First-principles data

| Formula | Space group | Case | Method | Volume per atom [Å³/atom] | experiment |
|---|---|---|---|---|---|
| rock-salt KF | - | at 6 GPa | GGA-PBEsol | 16.4 | KF (Fm-3m) at ambient pressure: volume 19.11 Å³/atom (diffraction) |
| InAlP2 | P-4m2 | - | GFN1-xTB (tight binding) | 23.8 | - |
| orthorhombic IrFe2MnO8 | Imm2, orthorhombic | - | r²SCAN | 9.9 | - |
| 2H-AlN | - | - | GGA-PBEsol | 10.5 | volume 10.43 Å³/atom (diffraction) |
| cubic SnRb2F6 | Fm-3m, cubic | - | SevenNet-0 (machine-learned potential) | 20.3 | - |
| rhombohedral CuRb3S2 | R-3c, rhombohedral | - | r2SCAN+rVV10 | 33.5 | - |
| monoclinic V2SrO6 | C2/m, monoclinic | NM calculation | r²SCAN | 14.4 | V2SrO6 (Pnma): volume 12.49 Å³/atom (diffraction) |
| tetragonal MoH | P4_2/mmc, tetragonal | - | r²SCAN | 9.4 | - |